DFT results

r2SCAN predicts that MnSc2S4 (Imma) has an elastic shear modulus of 22 GPa and a modulus of elasticity in tension of 60 GPa.
MS-B86bl gives Ca2ZrFeO6 (Fm-3m) a mean density of states in a window of roughly ±0.2 eV centred on E_F of 0.366 states/eV per atom, a spin polarization P close to the Fermi level of -100 % and a largest atomic spin magnetic moment of 1.663 μB.
r2SCAN gives Tl2TcF7 (C2/c) a main component V_zz of the EFG tensor at Tl of 6.34 ×10²¹ V/m², an asymmetry parameter of the electric field gradient at Tl of 0.75, a main component V_zz of the EFG tensor at Tc of -14.3 ×10²¹ V/m², an asymmetry parameter of the electric field gradient at Tc of 0.29, a magnitude of C_Q(Tc) of 44.6 MHz and a position of the highest-frequency peak in the technetium NQR spectrum of 7.39 MHz.
PBEsol with spin–orbit coupling predicts that L12 YPt3 has an electron-phonon coupling strength of 0.28, a share of the total EPC constant due to the three lowest-frequency phonon branches of 42 %, a superconducting transition temperature of 0.00 K, a T_c (anisotropic) of 0.00 K, a phonon-enhanced Sommerfeld coefficient of 9.9 mJ/(K² mol of formula units) and a density of states at the Fermi level for both spins of 0.82 per eV per atom.
r2SCAN predicts that CaAgAuAl2 (Imm2) has a closest Au–Al contact distance of 2.49 Å, a closest Ag–Al contact distance of 2.55 Å and a closest Ca–Au contact distance of 3.16 Å.
r2SCAN predicts that the InAl3P4(100) surface (P-43m) (In (out of InAl) termination above 2 P and, on the other side, Al (out of InAl) termination above 2 P) has a mean surface excess energy per unit area of 1.29 J/m², an energy of the lowest unoccupied surface state below the CBM of 0.64 eV and an average tensile surface stress (τ_11 + τ_22)/2 of -0.2 N/m.
r2SCAN gives Pd8Pt2Al (C2/m) an optical absorption per unit volume of a small spherical particle in water between 400 and 700 nm of 15 μm²/μm³ and an optical absorption per unit volume of a small spherical particle in water between 700 and 1350 nm of 2.8 μm²/μm³.
r2SCAN predicts that MnPtCuGa (F-43m) has a total magnetic moment per atom of 1.0 μ_B/atom.
r2SCAN+rVV10 predicts that K4As3 (Cmcm) has a ΔE_f of -0.6 eV per atom.
HSE06 predicts that the BaAg2SnSe4(010) surface (I222) (2 Se termination above BaAg2Sn, from the bulk band edges) has a surface ionization potential (IP) of 5.1 eV.
r2SCAN+U predicts that Al3MoO6 (R32) has a volumetric mass density of 4.88 g cm⁻³ and a decomposition energy (negative if stable) of 20 meV per atom.
r2SCAN+SOC gives a vanadium-for-W substitution in TaWGeSi3 (P4mm) (1 out of 4) a substitution energy of -0.4 eV.
r2SCAN predicts that LaMg2Au2Zn2 (R-3m) has a La-5d N(E_F) per eV per La atom of 1.73, a La-4f N(E_F) per eV per La atom of 0.16, an Au-5d N(E_F) per eV per Au atom of 0.068 and a Zn-3d N(E_F) per eV per Zn atom of 0.009.
HSEsol predicts that BaS2 (Pna21) has a calculated E_g of 3.2 eV. Measurements on BaS2 (C2/c) find a band gap of 2.72 eV (nanostructure, diffuse reflectance).
r2SCAN gives stillwellite-type PrGeBO5 (P31) (remark: 4f levels left out) a hydrostatic pressure coefficient of the energy gap of 27.5 meV/GPa, a calculated band gap volume deformation potential of -4.05 eV, a calculated V(∂E_g^dir/∂V) of -3.91 eV and an incompressibility K of 147 GPa.
r2SCAN gives BaCuSn2S4 (Cmcm) a maximum ρλ over the transport axes of 62.2 ×10⁻¹⁶ Ω m².